Calculated properties

r2SCAN+rVV10 gives WPo3O9 (R-3) (remark: without LO-TO splitting) a highest zone-center phonon of 891 cm-1. DFT (PBEsol) gives zinc-blende BeS (F-43m) (+2.4% uniaxial strain along [111]) (remark: without LO-TO splitting) a highest zone-center phonon of 572 cm-1. DFT (PBEsol) gives matlockite-type BaFCl (P4/nmm) (remark: without LO-TO splitting) a highest zone-center phonon of 284 cm-1. DFT (PBEsol) predicts that marcasite-type FeSe2 (Pnnm) (at 2 GPa) (remark: without LO-TO splitting) has a highest zone-center phonon of 335 cm-1. MACE-MPA-0 (machine-learned potential) predicts that W2MoTa (P4/mmm) (remark: without LO-TO splitting) has a highest zone-center phonon of 213 cm-1. PET-MAD-S 1.6 (machine-learned potential) gives Mo2TiTa (Fm-3m) (remark: without LO-TO splitting) a highest zone-center phonon of 257 cm-1. r2SCAN meta-GGA gives Zn2SiO4 (I-42d) (remark: without LO-TO splitting) a highest zone-center phonon of 926 cm-1. r2SCAN+rVV10 gives PtSeO3 (C2/m) (remark: without LO-TO splitting) a highest zone-center phonon of 812 cm-1. r2SCAN meta-GGA gives CdSrSbH (P3m1) (remark: without LO-TO splitting) a highest zone-center phonon of 1168 cm-1. DFT (PBEsol) predicts that tetragonal AuCsBr3 perovskite (remark: without LO-TO splitting) has a highest zone-center phonon of 236 cm-1. DFT (PBEsol) predicts that AlRu2W (Fm-3m) (remark: without LO-TO splitting) has a highest zone-center phonon of 314 cm-1. DFT (PBEsol) gives BV2 (P-3m1) (remark: without LO-TO splitting) a highest zone-center phonon of 669 cm-1. r2SCAN meta-GGA predicts that Ge(SeO3)2 (P21/c) (remark: without LO-TO splitting) has a highest zone-center phonon of 856 cm-1. r2SCAN meta-GGA gives trigonal dilithium hexafluorozirconate (remark: without LO-TO splitting) a highest zone-center phonon of 579 cm-1. PET-OMat-S (machine-learned potential) predicts that NiAgRu2 (P4/mmm) (remark: without LO-TO splitting) has a highest zone-center phonon of 234 cm-1. MACE-MPA-0 (machine-learned potential) gives Sn2NiCo (Pmm2) (remark: doubtful: it relaxed to a cell whose proportions differ from the given one's by over 8%; without LO-TO splitting) a highest zone-center phonon of 215 cm-1. r2SCAN+rVV10 gives sodium borofluoride (P6_222) (remark: without LO-TO splitting) a highest zone-center phonon of 1112 cm-1. r2SCAN+rVV10 gives PrTiO2N (P212121) (remark: without LO-TO splitting) a highest zone-center phonon of 875 cm-1. r2SCAN meta-GGA predicts that Zr2MoO4(PO4)2 (Pbcn) (remark: without LO-TO splitting) has a highest zone-center phonon of 1190 cm-1. DFT (PBEsol) gives hafnium silicon selenide (P4/nmm) (remark: without LO-TO splitting) a highest zone-center phonon of 335 cm-1. DFT (PBEsol) predicts that wurtzite carborundum ((10-10)-plane biaxial strain: -2.25%, cell clamped out of plane) (remark: without LO-TO splitting) has a highest zone-center phonon of 878 cm-1. Experimentally, unstrained SiC (3-layer polytype, F-43m) has a highest zone-centre phonon of 795 cm⁻¹ (Raman). HSE06 hybrid DFT gives BaSCNCl (P2_1/m) (remark: without LO-TO splitting) a highest zone-center phonon of 2162 cm-1. r2SCAN+D4 gives LaTeBr (Pmmn) (remark: without LO-TO splitting) a highest zone-center phonon of 160 cm-1. r2SCAN meta-GGA gives ScLi4SeBr5 (C2/m) (remark: without LO-TO splitting) a highest zone-center phonon of 302 cm-1.